Computed values

1. MnSe in P6_3/mmc, hexagonal: PBEsol (remark: not the ground state) polycrystalline longitudinal sound velocity 3.760 km/s, transverse elastic wave velocity in the polycrystal 2.229 km/s, Debye characteristic temperature from elastic data 284.2 K [experimental value: MnSe (cubic, Fm-3m): Debye temperature 360 K]
2. In2GaPAs2 in Pm, monoclinic: PBEsol polycrystalline longitudinal sound velocity 4.440 km/s, transverse elastic wave velocity in the polycrystal 2.443 km/s, Debye characteristic temperature from elastic data 276.0 K
3. B2 YZn: PET-OMAD-S (machine-learned potential) polycrystalline longitudinal sound velocity 4.122 km/s, transverse elastic wave velocity in the polycrystal 2.272 km/s, Debye characteristic temperature from elastic data 269.8 K [experimental value: Debye temperature 307 K (from the elastic constants, on a single crystal)]
4. In6Ga6As11P in Amm2, orthorhombic: r²SCAN polycrystalline longitudinal sound velocity 4.284 km/s, transverse elastic wave velocity in the polycrystal 2.241 km/s, Debye characteristic temperature from elastic data 250.1 K
5. K2ZrTaS6 in Fm-3m, cubic: MACE-MPA-0 (machine-learned potential) polycrystalline longitudinal sound velocity 4.949 km/s, transverse elastic wave velocity in the polycrystal 2.568 km/s, Debye characteristic temperature from elastic data 293.7 K
6. Hf2ZrTaSi2 in Fmm2, orthorhombic: PBEsol polycrystalline longitudinal sound velocity 5.398 km/s, transverse elastic wave velocity in the polycrystal 3.242 km/s, Debye characteristic temperature from elastic data 410.2 K
7. TaNb5Cd3Ag in Amm2, orthorhombic: PBEsol polycrystalline longitudinal sound velocity 4.508 km/s, transverse elastic wave velocity in the polycrystal 2.301 km/s, Debye characteristic temperature from elastic data 291.5 K